Simulation summary

We ran r2SCAN+rVV10 on monoclinic Cl8Mn3 (space group P2) and found that its CBM effective mass is 4.44 m0.
When hexagonal BiLiSr (space group P6_3/mmc) is calculated with DFT-r2SCAN, the magnetic moment is 0.00 μB/atom.
When Sr2Co2O5 (space group Ima2) is calculated with r2SCAN+U, the mass per unit volume is 5.24 g/cm^3, the signed distance to the hull of all other phases (positive above) is 8 meV per atom and the DOS at the Fermi level is 0.31 per eV per atom.
We ran r2SCAN, static, by perturbation theory on hexagonal ClFPb (space group P-6m2) and found that its powder-averaged static SHG coefficient is 5.29 pm/V and its maximum static SHG coefficient for parallel polarizations is 7.66 pm/V.
We ran MEAM (force field) on omega-phase Ti (at a pressure of 3 GPa) and found that its lowest optical phonon frequency at Γ (imaginary shown as negative) is 70.52 cm⁻¹.
When orthorhombic Hf2NNi (space group Cmcm) is calculated with DFT-r2SCAN, the magnetic moment is 0.00 μB/atom.
We ran DFT-r2SCAN on rhombohedral CFO3Rb3 (space group R-3c) and found that its cell volume per atom is 18.7 A^3/atom. In the lab, it shows a volume of 18.92 Å³/atom (diffraction).
When trigonal CaCu2Te2 (space group P-3m1) is calculated with DFT-HSE06, the theoretical band gap Eg is 1.87 eV.
We ran PBE+D3(BJ) on an isolated sheet of PtS2 (parallel-stacked bilayer, S on top of Pt) and found that its bilayer E_bind per unit area is 0.412 J/m2.
When hexagonal Al6TbTh2 (space group P6/mmm) is calculated with DFT-r2SCAN, the mass per unit volume is 6.29 g/cm^3 and the DOS at the Fermi level is 0.455 per eV per atom.
We ran DFT-PBEsol on tetragonal GeScV (space group I4/mmm) and found that its magnetic moment is 0.00 μB/atom.
When tetragonal O6Rb2UZr (space group P4mm) is calculated with DFT-r2SCAN (remark: without LO-TO splitting), the ω_max(Γ) is 766 cm⁻¹.
We ran LDA (VWN) on cubic Nb (space group Im-3m) (at a pressure of 4 GPa) and found that its N(E) within ~0.2 eV of EF is 1.502 states/eV per atom and its mean magnitude of the group velocity on the Fermi surface is 5.708 10⁵ m/s.
When orthorhombic Ba2O3Pd (space group Immm) is calculated with DFT-PBE, the N(E) within ~0.2 eV of EF is 0.119 states/eV per atom.
When monoclinic Mo2Nb2O11 (space group C2) is calculated with DFT-r2SCAN, the mass per unit volume is 4.34 g/cm^3, the signed distance to the hull of all other phases (positive above) is 15 meV per atom and the cohesive energy per atom is 6.13 eV per atom.
We ran r2SCAN+rVV10 on NaLiZnCl4 (space group Pc) and found that its minimum optical phonon frequency at q = 0 is 46 cm⁻¹, its highest Γ-point phonon frequency including LO–TO splitting is 409 cm⁻¹ and its average frequency ω_avg of the polar lattice vibrations is 156 cm⁻¹.
We ran DFT-r2SCAN on orthorhombic CoGe2Ir (space group Pmn2_1) and found that its mass per unit volume is 11.41 g/cm^3, its signed distance to the hull of all other phases (positive above) is 45 meV per atom, its cohesive energy per atom is 5.10 eV per atom and its DOS at the Fermi level is 0.48 per eV per atom.
When ClKO3 phase II (space group R3m) is calculated with DFT-r2SCAN, the cell volume per atom is 16.2 A^3/atom. In experiments on ClKO3 (P21/m), the volume is 17.05 Å³/atom (diffraction).
When hexagonal B4NbV (space group P6/mmm) is calculated with DFT-r2SCAN, the theoretical band gap Eg is 0.00 eV.
We ran rSCAN on trigonal C2HfSi (space group P3m1) (+3% [1-100] uniaxial strain, lateral dimensions fixed) and found that its theoretical minimum direct band gap is 1.855 eV.
We ran r2SCAN+D4 on monoclinic SOCl2·H2O (space group P2_1) and found that its mass per unit volume is 1.86 g/cm^3 and its signed distance to the hull of all other phases (positive above) is 54 meV per atom.
When orthorhombic Ag2AlBS4 (space group P222_1) is calculated with DFT-r2SCAN, the magnetic moment is 0.00 μB/atom.
We ran r2SCAN+rVV10 on orthorhombic Ag2GeTe4Tl2 (space group Fmm2) and found that its mass per unit volume is 7.53 g/cm^3, its signed distance to the hull of all other phases (positive above) is -2 meV per atom and its cohesive energy per atom is 2.99 eV per atom.
We ran DFT-PBEsol on orthorhombic IIn (space group Cmcm) and found that its formation energy is -0.43 eV per atom. In the lab, it shows a formation enthalpy of -116.3 kJ/mol, or -0.6027 eV/atom (298 K).